Task: estimate the DFT (r2SCAN) result for K$_4$IrO$_4$ (C2/m).
Answer: atomic volume 19 A^3/atom

Task: estimate the PET-OMAD-S (machine-learned potential) result for TiMoAlC (P6$_3$mc).
Answer: atomic volume 13 A^3/atom

Task: estimate the DFT-PBEsol result for Ru$_8$Ni (I4/mmm).
Answer: atomic volume 13 A^3/atom

Task: estimate the PET-MAD-S 1.6+D3(BJ) (machine-learned potential) result for ordered In$_{0.75}$Ga$_{0.25}$P (Pm).
Answer: atomic volume 24 A^3/atom

Task: estimate the r2SCAN+D3(BJ) result for IrSnTe$_4$ (P2/m).
Answer: atomic volume 27 A^3/atom

Task: estimate the WC result for YZrSb (I4/mmm).
Answer: atomic volume 25 A^3/atom

Q: What does rigid-ion Morse (force field) give for post-perovskite MgGeO$_3$ (Cmcm) (+0.5% biaxial strain in the (001) plane)?
A: The atomic volume is 9 A^3/atom.
Experimentally, unstrained MgGeO3 (C2/c) has a volume of 10.88 Å³/atom (293 K, diffraction).

Q: What does r2SCAN+rVV10 give for La6Mg2P3S4 (R-3m)?
A: The atomic volume is 25 A^3/atom.

Q: What does DFT (LDA) give for Na$_2$HgS$_2$ (I4/mmm)?
A: The atomic volume is 24 A^3/atom.

Task: estimate the DFT (r2SCAN) result for Cs2U3RuO12 (R-3m).
Answer: atomic volume 18 A^3/atom

Q: What does r2SCAN+rVV10 give for Zn$_2$SnO$_3$(CO$_3$) (P$\bar{1}$)?
A: The atomic volume is 11 A^3/atom.

Task: estimate the DFT (r2SCAN) result for Nb4GaC2 (R-3m).
Answer: atomic volume 14 A^3/atom

Q: What does r2SCAN+rVV10 give for Cd4MnS5 (R3m)?
A: The atomic volume is 24 A^3/atom.

Q: What does r2SCAN+rVV10 give for Sn3AsTeS (P21/m)?
A: The atomic volume is 31 A^3/atom.

Task: estimate the DFT (r2SCAN) result for CaIr$_2$O$_5$ (Pnnm).
Answer: atomic volume 11 A^3/atom

Task: estimate the DFT (r2SCAN) result for Pt (P63/mmc).
Answer: atomic volume 15 A^3/atom
Experimentally, Pt (Fm-3m) has a volume of 15.09 Å³/atom (diffraction).

Task: estimate the MACE-MPA-0 (machine-learned potential) result for Mn$_2$RuC$_6$N$_6$ (P$\bar{3}$1m).
Answer: atomic volume 15 A^3/atom

Task: estimate the DFT-PBEsol result for LiPbSeI (R3m).
Answer: atomic volume 28 A^3/atom

Q: What does DFT (r2SCAN) give for SrN2 (Immm)?
A: The atomic volume is 17 A^3/atom.

Q: What does r2SCAN-L give for Cs$_3$Nb$_2$AsSe$_{11}$ (Cc)?
A: The atomic volume is 33 A^3/atom.
Measurements on it find a volume of 31.08 Å³/atom (diffraction).

Q: What does DFT (r2SCAN) give for LiCu$_3$AgZn$_4$ (Imm2)?
A: The atomic volume is 13 A^3/atom.

Task: estimate the r2SCAN+rVV10 result for C$_{12}$H$_{42}$Cl$_{14}$N$_6$Pb (P$\bar{1}$).
Answer: atomic volume 11 A^3/atom

Task: estimate the SevenNet-l3i5 (machine-learned potential) result for RbLiGeF6 (P312) (+1% biaxial strain in the (11-20) plane).
Answer: atomic volume 16 A^3/atom

Task: estimate the DFT (r2SCAN) result for Mg$_2$V$_4$O$_9$ (C2/c).
Answer: atomic volume 10 A^3/atom

Task: estimate the SevenNet-0 (machine-learned potential) result for B19 TiNi.
Answer: atomic volume 14 A^3/atom
Experimentally, TiNi (P21/m) has a volume of 13.73 Å³/atom (diffraction).

Q: What does DFT-PBEsol give for ZrHf$_2$CN$_2$ (Imm2)?
A: The atomic volume is 12 A^3/atom.

Q: What does DFT-PBEsol give for BeCu$_2$GeS$_4$ (I$\bar{4}$) (-0.5% biaxial strain in the (001) plane)?
A: The atomic volume is 17 A^3/atom.

Task: estimate the DFT (r2SCAN) result for rocksalt GaP.
Answer: atomic volume 17 A^3/atom
Experimentally, GaP (F-43m) has a volume of 20.24 Å³/atom (diffraction).

Q: What does r2SCAN+rVV10 give for C$_{10}$H$_{11}$N$_3$O (Cc)?
A: The atomic volume is 9 A^3/atom.

Q: What does hybrid DFT (HSE06) give for V$_3$Mo$_5$ (P4/mmm)?
A: The atomic volume is 14 A^3/atom.

Task: estimate the DFT (r2SCAN) result for K2Mg6Pb3 (P-62m).
Answer: atomic volume 31 A^3/atom

Q: What does DFT (r2SCAN) give for cubic Mg$_2$Si (-1% biaxial strain in the (111) plane)?
A: The atomic volume is 21 A^3/atom.
Experimentally, unstrained Mg2Si (Fm-3m) has a volume of 21.34 Å³/atom (diffraction).